First-principles data

orthorhombic Ra₄GeSiSe₈ in #26 | r2SCAN+rVV10 | density: 6.18 g/cm³ | energy above competing phases: 13 meV/atom | cohesive energy: 4.26 eV/atom
Ag(001) on Ga2O3(11−20) (corundum structure) | r2SCAN+rVV10 (remark: this method failed a lab check: a work of adhesion's change between two substrates) | work of separation: 1.07 J/m² | work of adhesion (at most twice the metal's surface energy): 1.07 J/m² | contact angle: 100 degrees
triclinic TiNb₃P₆O₂₄ in #1 | r2SCAN+U | field gradient Vzz (Ti): 7.93 ×10²¹ V/m² | field gradient's asymmetry (Ti): 0.14 | quadrupole coupling size (Ti): 47.4 MHz | highest NQR line (Ti): 10.1 MHz
tetragonal YCsSe₄ in #125, temperature: 600 K | r2SCAN+rVV10 | median speed (heat carriers along the best direction): 1.6 km/s | median lifetime (heat carriers along the best direction): 4.1 ps
rhombohedral ScBeCH in #166 | rev-vdW-DF2 | magnetic moment: 0.00 μB per atom
trigonal HfHg₃Se₂Cl₆ in #164 | r2SCAN+rVV10 | mean Bader charge (Hg): 0.59 e | mean Bader charge (Hf): 2.50 e | mean Bader charge (Se): -0.15 e | mean Bader charge (Cl): -0.66 e
orthorhombic SnNiS in #29 | r2SCAN | resistivity times mean free path along worst axis: 264 ×10⁻¹⁶ Ω m²
hexagonal Si₃N₄(10-10) on top of orthorhombic GdScO₃(001) | r2SCAN+rVV10 | work of separation: 2.37 J/m² | shortest distance across: 1.65 Å | interface dipole: 2.19 eV
β-Li3PO4 in Pmn21 | r2SCAN | nearest neighbours (P–O): 1.54 Å | nearest neighbours (Li–O): 1.91 Å
monoclinic Zn₃Mn₂Mo₄C₃ in #15 | r2SCAN | resistivity times mean free path along worst axis: 40.2 ×10⁻¹⁶ Ω m² | spin polarisation of current: -32 %
monoclinic C₇H₄N₃OTl in #14 | r2SCAN+rVV10 | distance to the next valence band: 0.00 eV
orthorhombic AuSr₂N in #63, (011) surface plane | r2SCAN | surface energy: 0.61 J/m²
monoclinic ZnLiNaO₂ in #12 | HISS (remark: doubtful) | hole mass (harmonic mean over directions): 1.148 m_e
tetragonal MoTaN in #129, (110) surface plane, 10.8 Å thick layer | r2SCAN | mean distance to the nearest neighbour: 2.155 Å | distance between the film's outermost nuclei: 8.907 Å | shortest distance between two atoms: 2.072 Å
hexagonal AlInNi₂ in #194 | r2SCAN | quadrupole coupling size (In): 134 MHz | highest NQR line (In): 22.3 MHz | field gradient Vzz (Al): 4.61 ×10²¹ V/m² | field gradient's asymmetry (Al): 0.00 | quadrupole coupling size (Al): 16.3 MHz | highest NQR line (Al): 4.90 MHz
CuP2O6 in C2/c | r2SCAN+U | energy above hull: 35 meV/atom | density: 2.84 g/cm³
Mn2Co3Ga in Cmmm | r2SCAN | nearest neighbours (Mn–Co): 2.43 Å | nearest neighbours (Co–Ga): 2.44 Å
tetragonal CuCo₂Ti₃ in #123, under biaxial strain of +1.5% in the (001) plane | PBEsol (remark: without LO-TO splitting) | highest zone-center phonon: 292 cm⁻¹
SrV2O6 in Pnma, (001) surface, ending in O over O and VO, from the bulk band edges | HSE06 | surface ionization energy: 8.26 eV
monoclinic AsP₃ in #6, 2D sheet, 1-layer slab | HSE06+BSE | binding energy of the lowest direct exciton: 0.723 eV | energy of the lowest bright exciton: 1.939 eV
orthorhombic AlRh₂LaCa in #44 | r2SCAN | states at the Fermi level per eV per atom of its element (Ca 3d): 0.17 | states at the Fermi level per eV per atom of its element (La 5d): 0.65 | states at the Fermi level per eV per atom of its element (La 4f): 0.077 | states at the Fermi level per eV per atom of its element (Rh 4d): 0.27 | states at the Fermi level per eV per atom of its element (Al 3p): 0.53
monoclinic PdSeO₄ in #15 | r2SCAN | highest polar longitudinal frequency: 858 cm-1
SrAgBi in P63mc | WC | lowest optical phonon at the zone centre (negative if imaginary): 58.50 cm⁻¹
Li2SrTiS4 in I-42m | r2SCAN with the gap of HSE06, with independent particles | film's extinction coefficient k at 532 nm: 0.00 | film's refractive index n at 532 nm: 2.45
Ag2ZnSiSe4 in I-4 | HSE06 | theoretical band gap: 1.98 eV
tetragonal Au₂NiTa in #99 | r2SCAN (remark: metallic, and in good metals electrons carry most of the heat) | bulk over shear modulus: 5.41 | longitudinal sound speed: 3.68 km/s | transverse sound speed: 1.42 km/s | mean sound speed: 1.61 km/s | Debye temperature: 191 K | minimum lattice thermal conductivity: 0.58 W/(m K)
tetragonal Sn₃AlPt₄Y₂ in #115, 119Sn Mössbauer spectrum | r2SCAN | mean isomer shift against CaSnO3 or SnO2: 1.43 mm/s
triclinic Sr₂CuH₂Se₄O₁₂ in #2, temperature: 300 K | r2SCAN | cubic forces at classical thermal displacements percent of harmonic: 17
BaMnF4 in Cmc21 | PBEsol, at 300 K with vibrations, on the crystal relaxed again in that | volume: 15.8 Å³ per atom; vs observed: volume = 16.13 Å³/atom (296 K, diffraction)
SrCa2Te3 in P-3m1 | PET-OMAD-S (machine-learned potential) | shear modulus (Hill average): 23.54 GPa | Young's modulus (Hill average): 57.69 GPa | elastic constant C11: 63.80 GPa | elastic constant C12: 16.52 GPa | elastic constant C13: 23.82 GPa | elastic constant C33: 59.18 GPa
NaCl2 in I4/mmm | r2SCAN+D4 | volume: 26.7 Å³ per atom
PaSnN in P4/nmm | r2SCAN | electrons per atom (filled shells, Sn 5p): 2.5 | band centre from the Fermi level (filled shells, Sn 5p): -2.48 eV | electrons per atom (filled shells, N 2p): 3.7 | band centre from the Fermi level (filled shells, N 2p): -4.34 eV